Simulation summary

Zr2FeNiSb2 (R3m) by DFT (r2SCAN) -> Sb 5s electron count per atom (filled states) 1.5, VBM-referenced center of mass of the occupied Sb 5s partial DOS -10.14 eV, Sb 5p electron count per atom (filled states) 3.7, VBM-referenced center of mass of the occupied Sb 5p partial DOS -3.59 eV
LaPtCuIn2 (P4/nmm) by DFT (r2SCAN) -> computed band gap Eg 0.00 eV
KLaTe2 (R-3m) by DFT (r2SCAN) -> density ρ 4.577 g cm⁻³, avg. NN distance rNN 3.331 Å, a-axis length 4.716 Å, c-axis lattice parameter 24.48 Å, average distance from the K site to its 6 nearest neighbors 3.564 Å; vs measured: a = 4.66, c = 24.41 Å
PbY8Sc7O16(O2)8 (Pm) by DFT (r2SCAN) -> formation energy -3.00 eV atom⁻¹
SnSiC (P-3m1) by DFT-PBEsol -> lowest Γ-point phonon frequency excluding acoustic modes (imaginary reported as negative) 71.48 cm^-1
IrPd3Ge2 (Ibam) by DFT (r2SCAN) -> ε′(633 nm) 8.2, imaginary permittivity ε″ at 633 nm 29
Sc2GeO5 (C2/c), at 300 K by DFT (r2SCAN) -> phonon frequency below which 50% of the heat is carried for a grain size of 100 nm 88 cm^-1, phonon frequency below which 90% of the heat is carried for a grain size of 100 nm 225 cm^-1
Sc3PtGaAl2Ge2 (Amm2) by DFT (r2SCAN) -> stiffness matrix element C11 210 GPa, stiffness matrix element C12 73.1 GPa, stiffness matrix element C13 76.2 GPa, stiffness matrix element C22 188 GPa, stiffness matrix element C23 66.0 GPa, stiffness matrix element C33 179 GPa